{"formula": "Na2HgS2", "sg": "Pbca", "xc": "r2SCAN", "energy above hull [meV/atom]": 0.0, "cohesive energy [eV/atom]": 2.63, "density [g/cm³]": 4.17, "formation energy with spin-orbit coupling [eV/atom]": -0.939}
{"formula": "MgSeO₃·2H₂O", "sg": "#14", "case": "at a temperature of 300 K", "xc": "r2SCAN", "frequency below which heat is carried in 100 nm grains (50%) [cm-1]": 65, "frequency below which heat is carried in 100 nm grains (90%) [cm-1]": 159}
{"formula": "OV₂", "sg": "#164", "xc": "r2SCAN", "lowest optical phonon at the zone centre (negative if imaginary) [cm⁻¹]": 79.99}
{"formula": "La₃NPt", "sg": "#62", "xc": "r2SCAN", "colour CIELAB (L*)": 73, "colour CIELAB (a*)": -2, "colour CIELAB (b*)": 20, "colour CIELAB (C*)": 20}
{"formula": "FeSi", "sg": "Pm-3m", "xc": "AM05", "density of states within about 0.2 eV of the Fermi level [states/eV per atom]": 0.349, "mean Fermi velocity [10⁵ m/s]": 1.846}
{"formula": "GeRu₄Si₃", "sg": "#123", "xc": "HSE06", "density of states within about 0.4 eV of the Fermi level [states/eV per atom]": 0.105}
{"formula": "C₈H₆F₃IO₆S", "sg": "#2", "xc": "r2SCAN+rVV10", "mean Bader charge (C) [e]": 0.40, "mean Bader charge (H) [e]": 0.29, "mean Bader charge (O) [e]": -1.29, "mean Bader charge (S) [e]": 3.49, "mean Bader charge (I) [e]": 1.29, "mean Bader charge (F) [e]": -0.67}
{"formula": "EuBN2", "sg": "R-3c", "case": "(10-11) surface, ending in half a plane of N over BN, Eu, EuBN2, Eu, BN, 2 N and BN", "xc": "r2SCAN", "moment within spheres of topmost atoms (Eu) [μB]": 6.22}
{"formula": "Ba₂Se₂Te", "sg": "#139", "case": "Hᵢ", "xc": "HSE06", "remark": "further charges may be stable", "transition level above valence band (+1/-1) [eV]": 1.33, "transition level below conduction band (+1/-1) [eV]": 0.64}
{"formula": "BiCeNa₂Se₄", "sg": "#10", "xc": "r2SCAN+rVV10", "other spins edge below the valence band top [eV]": 1.30, "other spins edge above the conduction band bottom [eV]": 0.01}
{"formula": "HgTe", "sg": "Pnma", "xc": "r2SCAN+rVV10", "bulk modulus [GPa]": 22, "experiment": "HgTe (F-43m): bulk modulus = 47.59 GPa"}
{"formula": "Ti3AuC", "sg": "Pm-3m", "xc": "r2SCAN", "field gradient Vzz (Ti) [×10²¹ V/m²]": -11.9, "field gradient's asymmetry (Ti)": 0.00, "quadrupole coupling size (Ti) [MHz]": 71.2, "highest NQR line (Ti) [MHz]": 15.3, "field gradient Vzz (Au) [×10²¹ V/m²]": 0.00, "field gradient Vzz (C) [×10²¹ V/m²]": 0.00}
{"formula": "CHf₅N₄", "sg": "#166", "case": "Sᵢ", "xc": "r2SCAN", "remark": "with one N atom pushed out of its site", "volume that one added S atom takes up [Å³]": 23.8}
{"formula": "GaPd₅Y₂", "sg": "#107", "xc": "r2SCAN", "states at the Fermi level [per eV per atom]": 0.29}
{"formula": "LiCaMgSiN3", "sg": "C2/m", "xc": "MPB, on r2SCAN with the gap of HSE06", "least pitch of two waveguides at 532 nm [nm]": 863}
{"formula": "C₃Mg₂", "sg": "#12", "case": "Si_C, 2a position (0, 0, 0), optimal growth conditions for forming this defect", "xc": "r2SCAN with HSE06 band edges", "formation energy with Fermi level in mid gap [eV]": 2.88}
{"formula": "CuGa₅Ni₆", "sg": "#65", "xc": "r2SCAN", "states at the Fermi level [per eV per atom]": 0.46}
{"formula": "Ge₂HfO₇Sr", "sg": "#5", "xc": "r2SCAN", "electron density of states mass [m_e]": 0.45, "effective density of conduction states at 300 K [per cm³]": 7.5e+18, "distance to the next conduction band [eV]": 1.54, "hole mass [m_e]": 3.0, "hole density of states mass [m_e]": 3.9, "effective density of valence states at 300 K [per cm³]": 2e+20}
{"formula": "Cr₄LaO₁₂Y₃", "sg": "#6", "xc": "r2SCAN+U", "shear modulus [GPa]": 102, "Young's modulus [GPa]": 263, "Poisson ratio": 0.28, "density [g/cm³]": 5.97, "hydrostatic bulk modulus [GPa]": 200, "universal anisotropy index": 0.14}
{"formula": "BrClH₂O₂Sr₂", "sg": "#156", "xc": "LDA", "hole mass (harmonic mean over directions) [m_e]": 1.224}
{"formula": "CuHfZr", "sg": "#107", "xc": "WC", "density of states within about 0.2 eV of the Fermi level [states/eV per atom]": 0.561, "mean Fermi velocity [10⁵ m/s]": 3.857}
{"formula": "KO₂RbTl₂", "sg": "#8", "case": "biaxially strained by -2.4% in the (010) plane, cell otherwise fixed", "xc": "PBEsol", "remark": "without LO-TO splitting", "top optical phonon [cm-1]": 368}
{"formula": "TmTaSi", "sg": "P4/nmm", "xc": "r2SCAN", "bulk modulus [GPa]": 122}
{"formula": "Hf6NbSn2", "sg": "P-62m", "xc": "r2SCAN", "remark": "metallic, and in good metals electrons carry most of the heat", "bulk over shear modulus": 2.20, "longitudinal sound speed [km/s]": 3.92, "transverse sound speed [km/s]": 2.08, "mean sound speed [km/s]": 2.33, "Debye temperature [K]": 247, "minimum lattice thermal conductivity [W/(m K)]": 0.57}
{"formula": "AgAlCd₂S₄", "sg": "#121", "xc": "r2SCAN", "volume [Å³/atom]": 23}
{"formula": "In6S7", "sg": "P21/m", "xc": "r2SCAN + SOC", "remark": "The undoped crystal's own electrons and holes change the coefficient by 10 μV/K or more up to 10¹⁸ per cm³ at 600 K and up to 10¹⁹ at 900 K, and the second set's often at heavier doping and lower temperature too. Those values, of which some even have their sign reversed, hang on the gap, and on giving electrons and holes the same relaxation time. r2SCAN usually makes a gap too narrow. HSE06 gives these bands a gap of 0.81 eV", "undoped Seebeck coefficient (third, 300 K) [μV/K]": -194, "undoped Seebeck coefficient (third, 600 K) [μV/K]": -216, "undoped Seebeck coefficient (third, 900 K) [μV/K]": -214}
{"formula": "α-AsMn", "xc": "r2SCAN", "highest mode slope [cm-1/GPa]": 4.6, "highest mode Gruneisen parameter": 1.17, "least Gruneisen parameter of modes from 50 cm-1": 1.17, "bulk modulus [GPa]": 68, "experiment": "bulk modulus = 28.8 GPa (single crystal, Reuss value from compliances measured by Dörfler and Bärner)"}
{"formula": "H₅KRb₄", "sg": "#166", "xc": "r2SCAN", "theoretical smallest direct gap [eV]": 3.389}
{"formula": "Br₆MgRbY", "sg": "#163", "xc": "r2SCAN+rVV10 shifted to the HSE06 gap", "refractive index at long wavelengths": 1.73, "electronic permittivity": 3.00, "refractive index at 589 nm": 1.77, "birefringence at long wavelengths": 0.017, "birefringence at 589 nm": 0.020, "Abbe number": 33}
{"formula": "Sc4IrCu2Ga", "sg": "R-3m", "xc": "r2SCAN", "colour CIELAB (L*)": 71, "colour CIELAB (a*)": 2, "colour CIELAB (b*)": 2, "colour CIELAB (C*)": 3}
{"formula": "AlGa₂Sb₃", "sg": "#8", "case": "neutral V_Sb (next to 2 Al and 2 Ga), calculated in a cell of 36 atoms", "xc": "HSE06", "theoretical widest gap near the Fermi level [eV]": 0.416, "theoretical gap between filled and empty levels [eV]": 0.000}
{"formula": "amorphous C40Si31H29 at 1.736 g/cm³", "xc": "r2SCAN+rVV10", "remark": "a learned potential made the glass", "Young's modulus [GPa]": 84.701, "mean bond length [Å]": 1.883, "formation energy [eV/atom]": 0.096, "pressure [GPa]": -2.336}